r²SCAN+rVV10 run on In2S5 [Cc] finished: E_hull = 73 meV atom⁻¹, E_coh per atom = 3.43 eV atom⁻¹, ρ = 3.92 g/cm3
r²SCAN+U run on cerium(III) vanadium(III) oxide [P2_1/c] (remark: One compound that might be among its lowest competing phases, Ce16O27 (from the Materials Project, space group P1, with 86 atoms in its primitive cell), went uncalculated, so the energy above the hull may be too low) finished: E_hull = 0.0 meV atom⁻¹
r²SCAN+rVV10 run on TeSe2O6 [R3] finished: E_hull = 113 meV atom⁻¹, E_coh per atom = 3.55 eV atom⁻¹, ρ = 4.58 g/cm3, E_form (SOC) = -0.761 eV atom⁻¹
r²SCAN+rVV10 run on ScIn2I5 [Cm] finished: E_hull = 99 meV atom⁻¹, E_coh per atom = 2.98 eV atom⁻¹, ρ = 4.58 g/cm3, E_form (SOC) = -0.864 eV atom⁻¹
r²SCAN+rVV10 run on CsRbTl2I8 [I-4] finished: E_hull = 57 meV atom⁻¹, E_coh per atom = 2.30 eV atom⁻¹, ρ = 4.74 g/cm3, E_form (SOC) = -0.796 eV atom⁻¹
r²SCAN+rVV10 run on Cs2RhBr2F4 [I4/mmm] finished: E_hull = 34 meV atom⁻¹, E_coh per atom = 3.59 eV atom⁻¹, ρ = 4.78 g/cm3
r²SCAN+rVV10 run on CsKPdBr4 [Pmmm] finished: E_hull = 26 meV atom⁻¹, E_coh per atom = 3.06 eV atom⁻¹, ρ = 3.86 g/cm3
DFT-r2SCAN run on strontium iodate [P-1] finished: E_hull = 0.0 meV atom⁻¹, E_coh per atom = 3.51 eV atom⁻¹, ρ = 5.00 g/cm3, E_form (SOC) = -1.121 eV atom⁻¹; vs experimental value: density = 5.05 g/cm³ (triclinic, single crystal), formation enthalpy = -1019.2 kJ/mol (298 K)
DFT-r2SCAN run on LiDy2CuO2Se2 [P-4m2] (remark: 4f levels left out) finished: E_hull = 9 meV atom⁻¹, ρ = 7.41 g/cm3
r²SCAN+rVV10 run on C10H12Br2O2 [P-1] finished: E_hull = 207 meV atom⁻¹, E_coh per atom = 4.56 eV atom⁻¹, ρ = 2.04 g/cm3
DFT-r2SCAN run on CsRb2NpO5 [Immm] finished: E_hull = 0.0 meV atom⁻¹, E_coh per atom = 4.71 eV atom⁻¹, ρ = 5.56 g/cm3, E_form (SOC) = -2.446 eV atom⁻¹
r²SCAN+rVV10 run on KTl2SrBr5 [Cmc2_1] finished: E_hull = 75 meV atom⁻¹, E_coh per atom = 3.27 eV atom⁻¹, ρ = 4.69 g/cm3, E_form (SOC) = -1.565 eV atom⁻¹
DFT-r2SCAN run on Ac3PdO6 [P-1] finished: E_hull = 27 meV atom⁻¹, E_coh per atom = 6.04 eV atom⁻¹, ρ = 8.72 g/cm3, E_form (SOC) = -2.863 eV atom⁻¹
r²SCAN+rVV10 run on BaGdAgTe2Se [Cmcm] finished: E_hull = 1 meV atom⁻¹, E_coh per atom = 4.50 eV atom⁻¹, ρ = 6.73 g/cm3, E_form (SOC) = -1.592 eV atom⁻¹
r²SCAN+rVV10 run on C8H14ClGaN6S2 [P-1] finished: E_hull = 221 meV atom⁻¹, E_coh per atom = 4.33 eV atom⁻¹, ρ = 1.81 g/cm3
DFT-r2SCAN run on Ba11W4O23 [P1] finished: E_hull = 5 meV atom⁻¹, E_coh per atom = 6.08 eV atom⁻¹, ρ = 6.64 g/cm3, E_form (SOC) = -2.932 eV atom⁻¹
DFT-r2SCAN run on Fr3TlF6 [P21/c] finished: E_hull = 0.0 meV atom⁻¹, ρ = 6.60 g/cm3, E_form (SOC) = -2.584 eV atom⁻¹
r²SCAN+rVV10 run on W2MoSe6 [P-6m2] finished: E_hull = 11 meV atom⁻¹, E_coh per atom = 4.99 eV atom⁻¹, ρ = 8.13 g/cm3, E_form (SOC) = -0.635 eV atom⁻¹
r²SCAN+rVV10 run on NaLa2InSe4 [P2/m] finished: E_hull = 77 meV atom⁻¹, E_coh per atom = 4.64 eV atom⁻¹, ρ = 5.06 g/cm3
r²SCAN+U run on Cs2NaPuF6 [Fm-3m] finished: E_hull = 8 meV atom⁻¹, ρ = 5.54 g/cm3
DFT-r2SCAN run on Ca3Al2P4 [Pnnm] finished: E_hull = 0.0 meV atom⁻¹, E_coh per atom = 4.19 eV atom⁻¹, ρ = 2.47 g/cm3; vs experimental value: Ca3Al2P4 (monoclinic, C2/c): density = 2.474 g/cm³ (200 K, calculated from X-ray cell)
DFT-r2SCAN run on PbGe(PO4)2 [C2/c] finished: E_hull = 0.0 meV atom⁻¹, E_coh per atom = 5.16 eV atom⁻¹, ρ = 5.16 g/cm3, E_form (SOC) = -2.110 eV atom⁻¹
DFT-r2SCAN run on Rb2Al2P2O [C2/m] finished: E_hull = 4 meV atom⁻¹, E_coh per atom = 3.94 eV atom⁻¹, ρ = 3.18 g/cm3
r²SCAN+rVV10 run on CdIn6Br8 [R-3] finished: E_hull = 45 meV atom⁻¹, E_coh per atom = 2.70 eV atom⁻¹, ρ = 4.75 g/cm3
DFT-r2SCAN run on CaRhF5 [C2/c] finished: E_hull = 33 meV atom⁻¹, E_coh per atom = 4.52 eV atom⁻¹, ρ = 3.82 g/cm3
DFT-r2SCAN run on GePN3 [P2_1] finished: E_hull = 24 meV atom⁻¹, E_coh per atom = 4.60 eV atom⁻¹, ρ = 4.05 g/cm3
DFT-r2SCAN run on Ca3ZnN [Pm-3m] finished: E_hull = 32 meV atom⁻¹, E_coh per atom = 3.11 eV atom⁻¹, ρ = 2.87 g/cm3
r²SCAN+rVV10 run on Hg2TcCl8 [C2/m] finished: E_hull = 29 meV atom⁻¹, E_coh per atom = 2.60 eV atom⁻¹, ρ = 4.49 g/cm3, E_form (SOC) = -0.898 eV atom⁻¹
r²SCAN+rVV10 run on AgMg2AlSe4 [I-42m] finished: E_hull = 10 meV atom⁻¹, E_coh per atom = 3.75 eV atom⁻¹, ρ = 4.12 g/cm3
DFT-r2SCAN run on Sc2(TeO3)3 [P21/c] finished: E_hull = 7 meV atom⁻¹, E_coh per atom = 4.97 eV atom⁻¹, ρ = 4.82 g/cm3, E_form (SOC) = -2.073 eV atom⁻¹
r²SCAN+rVV10 run on Cr2ZrO8 [P-3m1] finished: E_hull = 0.0 meV atom⁻¹, E_coh per atom = 5.59 eV atom⁻¹, ρ = 3.57 g/cm3
r²SCAN+U run on NiRuF6 [R-3] finished: E_hull = 0.0 meV atom⁻¹, ρ = 4.70 g/cm3